Simulation summary

SiO2, Mg migration by the interstitial mechanism, α-quartz, charge +2 / HSE06 (remark: this method missed its lab check) / ΔEm ([0 0 1] direction): 0.10 eV
CdInBiSe in R3m, rhombohedral / LDA / N(E) within ~0.2 eV of EF: 0.083 states/eV per atom
ordered Ba₁.₅Ca₀.₅TcN₃ in P3̄m1, trigonal / r2SCAN shifted to the HSE06 gap / ordinary index no at 589 nm (E ⊥ c): 2.67 / nc(589 nm): 2.50
MgSn(BO₃)₂ in R3̄, rhombohedral / HSE06 / calculated minimum direct band gap: 5.93 eV / calculated energy gap including spin-orbit interaction: 5.84 eV / calculated minimum vertical band gap in the presence of SOC: 5.93 eV
CrFeAs₂ in Pnnm, orthorhombic / r2SCAN / volume: 16 Å³/atom
Sr₂HfSnSe₆ in P4mm, tetragonal / r2SCAN / formation energy: -1.3 eV/atom
Cs₃CuCl₅ in I422, tetragonal / r2SCAN+U+rVV10 / mean net atomic charge of Cs from Bader analysis: 0.87 e / mean net atomic charge of Cu from Bader analysis: 0.99 e / mean net atomic charge of Cl from Bader analysis: -0.72 e
Ba₃Cu₂Ag₄ in C2/m, monoclinic / r2SCAN / ρ × λ (worst axis): 33.0 ×10⁻¹⁶ Ω m²
LaAu2Ga in P63/mmc / r2SCAN / optical dielectric constant (real part, 633 nm): -2.6 / imaginary part of the relative permittivity at 633 nm: 11
WCrPt14 in P4/mmm / r2SCAN / number of 5d electrons per tungsten atom in filled states: 4.7 / occupied W 5d band center relative to the Fermi level: -4.00 eV / number of 3d electrons per chromium atom in filled states: 4.9 / occupied Cr 3d band center relative to the Fermi level: -2.12 eV / number of 5d electrons per platinum atom in filled states: 8.9 / occupied Pt 5d band center relative to the Fermi level: -3.57 eV
SnWS₂Se₂ in C2/m, monoclinic / r2SCAN+rVV10 / average nearest-neighbor distance at the 6-coordinate W site: 2.469 Å
HfCl₂Br₂ in P2/c, monoclinic, Te_Br, 1 in 12 / r2SCAN+D3(BJ) / total spin magnetic moment of the cell: 1 μB / largest local magnetic moment (spin contribution): 0.515 μB
La2ZrPd9 in P4/mmm / r2SCAN / reflectivity at 450 nm: 52 % / reflectivity at 550 nm: 57 % / reflectivity at 633 nm: 54 % / reflectivity at 650 nm: 53 %
Hf₂NiN in Cmcm, orthorhombic / r2SCAN / imaginary dielectric function ε2 (interband only) at 0.5 eV: 40 / imaginary dielectric function ε2 (interband only) at 0.75 eV: 38 / imaginary dielectric function ε2 (interband only) at 1 eV: 30 / imaginary dielectric function ε2 (interband only) at 1.25 eV: 24 / imaginary dielectric function ε2 (interband only) at 1.5 eV: 20 / imaginary dielectric function ε2 (interband only) at 2 eV: 14
Cr₂P (dichromium phosphide) in Imm2, orthorhombic, no spin / r2SCAN+rVV10 / volume: 11 Å³/atom [measured: Cr2P (Imm2): volume = 12.10 Å³/atom (diffraction)]
Nb₂CTeS in P3m1, trigonal / HSE06 / calculated bandgap: 0.0 eV